Calculated properties

| Crystal | Space group | Case | Functional | Result | measured |
|---|---|---|---|---|---|
| Zn2Cd3S3Se2 | #160 | - | DFT (r2SCAN) | calculated lowest direct band-gap energy E_dir 1.601 eV | - |
| ZnCdMg2Te4 | #25 | shear strain of +3.38% between the [010] and [100] directions | evGW0@r2SCAN | calculated lowest direct band-gap energy E_dir 2.798 eV | - |
| lithium hexafluoroarsenate | #12 | - | DD-PBE0+SOC | calculated lowest direct band-gap energy E_dir 12.60 eV | - |
| germanium diselenide | #122 | -1.5% equibiaxial strain in (110) | MN15 | calculated lowest direct band-gap energy E_dir 4.153 eV | unstrained GeSe2 (P21/c): band gap = 2.74 eV (at an unstated temperature) |
| TiGa2CaO6 | #146 | - | AM05 | calculated lowest direct band-gap energy E_dir 3.228 eV | - |
| Al2CuLiTe4 | #82 | - | optB88-vdW | calculated lowest direct band-gap energy E_dir 1.425 eV | - |
| anosovite-type tantalum(V) nitride | - | +1% equibiaxial strain in (100) | r2SCAN0 | calculated lowest direct band-gap energy E_dir 3.381 eV | - |
| Cd3Pb2STe4 | #160 | - | hybrid DFT (HSE06) | calculated lowest direct band-gap energy E_dir 1.913 eV | - |
| C6H5I2N | #19 | +1% equibiaxial strain in (010) | PBEsol+D3 | calculated lowest direct band-gap energy E_dir 2.877 eV | - |
| MgTiRhIn | F-43m | - | GW (G0W0@r2SCAN) | calculated lowest direct band-gap energy E_dir 1.374 eV | - |
| Al4N3P | #6 | -1.5% equibiaxial strain in (001) | HISS | calculated lowest direct band-gap energy E_dir 2.007 eV; energy difference ΔE with respect to the unstrained lattice 5.791 meV/atom; mean in-plane stress σ_∥ (positive = tensile) -5.087 GPa | - |
| LiNbS2 | P-6m2 | - | hybrid DFT (HSE06) | calculated lowest direct band-gap energy E_dir 1.709 eV; elastic stiffness constant C11 204.5 GPa; elastic stiffness constant C12 50.06 GPa; elastic stiffness constant C13 32.17 GPa; elastic stiffness constant C33 178.1 GPa; elastic stiffness constant C44 0.22 GPa | - |
| CsFrAt2 | #123 | -1.6% equibiaxial strain in (001) | hybrid DFT (HSE06) | calculated lowest direct band-gap energy E_dir 3.668 eV | - |
| In2MgGeN4 | #121 | - | DD-PBE0 | calculated lowest direct band-gap energy E_dir 1.829 eV | - |
| ordered Mg0.5Zn0.5S | #122 | under 1 GPa pressure | DD-r2SCANH | calculated lowest direct band-gap energy E_dir 4.867 eV | - |
| BiIrSe | #198 | +1.6% [111] uniaxial strain, lateral dimensions fixed | DFT (LDA) | calculated lowest direct band-gap energy E_dir 1.005 eV | - |